Computed values

Calculations on Zn4TeSe3 in Pm-3m with PET-OMat-S (machine-learned potential) (remark: without LO-TO splitting) yield a highest zone-center phonon of 151 cm⁻¹.

Calculations on CsRb2Au3P2 in R-3m with r2SCAN+rVV10 yield a quadrupole coupling size (Rb) of 2.15 MHz, a highest NQR line (Rb) of 1.07 MHz, a field gradient Vzz (P) of -1.27 ×10²¹ V/m² and a field gradient's asymmetry (P) of 0.00.

With r2SCAN+U, we obtain for LiCeP4O12 in C2/c a gap slope with pressure of 1.9 meV/GPa, a theoretical gap slope with log volume of -0.11 eV, a theoretical least direct gap slope with log volume of -0.08 eV, a log moment slope with log volume of 0.00 and a hydrostatic bulk modulus of 54.6 GPa.

Calculations on CaMg7Cu5 in Imm2 with r2SCAN yield a field gradient Vzz (Ca) of 0.21 ×10²¹ V/m², a field gradient's asymmetry (Ca) of 0.31, a quadrupole coupling size (Ca) of 0.205 MHz and a highest NQR line (Ca) of 0.044 MHz.

Calculations on Ag2Zn2SiO5 in C2 with r2SCAN yield a density of 6.04 g/cm³, an energy above competing phases of 64 meV/atom and a cohesive energy of 4.32 eV/atom.

With r2SCAN+rVV10, we obtain for Rb2NaBiCl6 in P2_1/c an energy above hull of 8 meV/atom, a cohesive energy of 3.22 eV/atom, a density of 3.44 g/cm³ and a formation energy with spin-orbit coupling of -1.850 eV/atom.

When Bi2Se2Te (alloy, R-3m) is measured, the band gap is 0.25 eV (ARPES at 10-80 K). Calculations on Bi2Se2Te in Pm with GW (G0W0@r2SCAN) yield a theoretical band gap of 0.76 eV.

With r2SCAN, we obtain for Ni8N in Fm-3m a theoretical band gap of 0.00 eV.